{"formula": "TiV2C2", "sg": "Immm", "xc": "r²SCAN", "rigidity modulus [GPa]": 149, "Young's modulus E [GPa]": 363, "Poisson's ratio σ": 0.22, "density [g/cm3]": 5.22, "bulk modulus [GPa]": 210, "universal anisotropy": 0.74}
{"formula": "MnCo", "sg": "Pmma", "case": "at 8 GPa", "xc": "MEAM (force field)", "lowest optical-branch frequency at the BZ center (negative for an imaginary mode) [cm^-1]": 133.6}
{"formula": "(31-1)-oriented Ti2V2C3 surface", "sg": "C2/m, No. 12", "xc": "GGA-PBEsol", "surface energy γ [J/m2]": 2.27}
{"formula": "BaIn2Se4", "sg": "Fddd, No. 70", "case": "Se_i center, in the growth that favours it most", "xc": "r2SCAN+rVV10 with HSE06 band edges", "ΔHf (EF = E_VBM + Eg/2) [eV]": 0.63}
{"formula": "AgCrSe2", "sg": "R3m, No. 160", "xc": "r²SCAN", "effective mass of holes in the a–b plane [m_0]": 1.5, "effective hole mass along the crystallographic c axis [m_0]": 4.2}
{"formula": "Cu2ZnAlTe4", "sg": "I-42m, No. 121", "xc": "r²SCAN", "cell parameter a [Å]": 5.965, "unit cell dimension c [Å]": 12.17}
{"formula": "glassy Sc0.28Al0.25Hf0.25Sr0.22O1.01N0.337", "xc": "r²SCAN", "remark": "a learned potential made the glass", "static dielectric constant ε0": 16.494}
{"formula": "V2O2(OH)3", "sg": "Cm, No. 8", "xc": "r2SCAN+U+rVV10", "hole eff. mass (3° from c) [m_0]": 4.4, "effective mass of holes in the b direction [m_0]": 5.8, "hole mass 3° off the bc-plane normal [m_0]": 22}
{"formula": "ordered Cd0.25Zn0.75S", "sg": "R3m, No. 160", "case": "at 3 GPa", "xc": "HSE", "computed E_gap [eV]": 2.80, "experimental value": "Cd0.25Zn0.75S (alloy, P63mc): band gap = 3.2 eV (film, optical absorption)"}
{"formula": "BaGa2Te4", "sg": "Cccm, No. 66", "xc": "HSE06 with spin–orbit coupling", "Seebeck coefficient S (undoped, DOS scattering, 600 K) [μV K⁻¹]": -780, "Seebeck coefficient S (undoped, DOS scattering, 900 K) [μV K⁻¹]": -546}
{"formula": "V6CrSi", "sg": "Pm-3, No. 200", "xc": "r²SCAN", "volume scaling exponent of the magnetic moment": 4.85, "bulk modulus [GPa]": 186}
{"formula": "CoRuGa2", "sg": "P4/mmm, No. 123", "xc": "r²SCAN", "remark": "metallic, and in good metals electrons carry most of the heat", "electron thermal conductivity ke at 300 K (WF law) [W/m·K]": 140, "Pugh ratio (K/G)": 1.86, "compressional wave velocity [km/s]": 5.84, "S-wave velocity VS [km/s]": 3.27, "average elastic wave velocity vm [km/s]": 3.64, "ΘD [K]": 464, "amorphous limit of the lattice thermal conductivity [W/m·K]": 1.3}